Simulation summary

crystal	space group	case	theory	computed smallest valence-to-conduction band gap at the same k-point [eV]	experiment
N-Nb2O5	No. 12	-1.2% biaxial strain in the (001) plane	r2SCAN	2.654	unstrained Nb2O5 (orthorhombic T-phase, Pbam): band gap = 3.42 eV (powder, UV-vis spectroscopy)
ZrHf2SiO8	No. 121	-	HSE06	5.967	-